orthoferrite SmFeO3 (Pnma) was studied in DFT (r2SCAN), where its average volume per atom equals 11.6 Å³/atom. In experiments on SmFeO3 (Pnma), the volume is 11.63 Å³/atom (diffraction).
Within DFT (r2SCAN), Ru2CrGa (Fm-3m) is found to have an average volume per atom of 13.2 Å³/atom.
Ta2O5 (I4/mmm) was studied in DFT (PBEsol), where its average volume per atom equals 18.9 Å³/atom. In experiments on Ta2O5 (Pmmm), the volume is 12.73 Å³/atom (diffraction).
WAs (Pnma) was studied in CHGNet 0.3.0 (machine-learned potential), where its average volume per atom equals 16.7 Å³/atom.
PbCu2O3 (P2/m) was studied in hybrid DFT (HSE06), where its average volume per atom equals 13.8 Å³/atom.
Within DFT (r2SCAN), Zn3WO6 (Pa-3) is found to have an average volume per atom of 12.1 Å³/atom.
MgPd6Zn5 (Cmmm) was studied in r²SCAN+D3(BJ), where its average volume per atom equals 13.9 Å³/atom.
Within HSEsol, MgBe2Te3 (Cc) is found to have an average volume per atom of 25.2 Å³/atom.
Within DFT (PBEsol), K2NaI3 (Immm) is found to have an average volume per atom of 39.4 Å³/atom.
SmBiAl2Mo2O12 (P21) was studied in r²SCAN+U, where its average volume per atom equals 11.4 Å³/atom.
CsPaSe3 (Cmcm) was studied in HSEsol, where its average volume per atom equals 32.8 Å³/atom.
SrAu3Be (P4/nmm) was studied in DFT (r2SCAN), where its average volume per atom equals 20.0 Å³/atom.
Within DFT (PBEsol), Ga2Zn (C2/m) is found to have an average volume per atom of 16.5 Å³/atom.
Within MS2, half-Heusler TiPtSn (F-43m) is found to have an average volume per atom of 19.5 Å³/atom. In the lab, TiPtSn (F-43m) shows a volume of 19.48 Å³/atom (diffraction).
Within r²SCAN+U+rVV10, alpha-MnMoO4 is found to have an average volume per atom of 14.2 Å³/atom. Experimentally, it has a volume of 14.23 Å³/atom (diffraction).
Sn4Ge3Si3 (Imm2) (-3% biaxial strain in the (001) plane) was studied in DFT (r2SCAN), where its average volume per atom equals 25.5 Å³/atom.
NiPt7 (Fm-3m) was studied in DFT (r2SCAN), where its average volume per atom equals 14.9 Å³/atom.
La2P (I4/mmm) (-0.75% biaxial strain in the (001) plane) was studied in DFT (PBEsol), where its average volume per atom equals 25.8 Å³/atom.
Within r²SCAN+U, TmCrTeO6 (P-31c) is found to have an average volume per atom of 11.9 Å³/atom.
Within DFT (PBEsol), TiCo (Pm-3m) (-2.4% uniaxial strain along [111]) is found to have an average volume per atom of 12.6 Å³/atom.
Within DFT (r2SCAN), ScCrSi (Pnma) is found to have an average volume per atom of 17.0 Å³/atom.
Within hybrid DFT (HSE06), Pd2CuAl (I4/mmm) is found to have an average volume per atom of 13.7 Å³/atom.
Within DFT (PBEsol), TaPd2 (Immm) is found to have an average volume per atom of 15.3 Å³/atom. Measurements on it find a volume of 15.36 Å³/atom (diffraction).
CrPt4Cu3 (I4/mmm) was studied in DFT (r2SCAN), where its average volume per atom equals 13.7 Å³/atom.